compound, symmetry, case, lab value, functional, result
YbZn₂, #74, -, volume 21.13 Å³/atom (diffraction), r²SCAN, cell volume per atom 20 Å³/atom
CaBi3, P-1, -, -, r2SCAN+rVV10, number of electrons in occupied 6s states per Bi atom 1.9; occupied Bi 6s band center relative to the Fermi level -10.81 eV; number of electrons in occupied 6p states per Bi atom 3.5; occupied Bi 6p band center relative to the Fermi level -2.50 eV
Ti0.925Ce0.075O2, Pbca, random alloy, -, r²SCAN, cell volume per atom 11 Å³/atom
GeSiCSn(010), #25, 5.6 Å slab, -, HSE12s, E_vac − E_F 4.7 eV
Sr₂TeSe, #160, -, -, r2SCAN+rVV10 shifted to the HSE06 gap, direct absorption edge (α = 1 μm⁻¹) 3.11 eV; calculated absorption threshold measured from the band-gap energy 0.55 eV; direct absorption edge (α = 10 μm⁻¹) 3.37 eV; direct absorption coefficient at 589 nm 0.00 per μm; maximum theoretical PV efficiency for a 0.5-micrometer-thick absorber (direct absorption only) 2.7 %
Y₂MgNi₄Ga₃, #115, -, -, r²SCAN, V_zz at the Y nucleus 3.80 ×10²¹ V/m²; η of the EFG at Y 0.32; V_zz at the Mg nucleus -0.67 ×10²¹ V/m²; η of the EFG at Mg 0.00; magnitude of e²qQ/h at the Mg site 3.21 MHz; frequency of the uppermost Mg NQR line 0.963 MHz
Ba₃PbN(211), #221, -, -, r²SCAN, surface energy 0.3 J/m2
Zn₂NiIrO₆, #14, -, -, r2SCAN+U, calculated energy gap 0.3 eV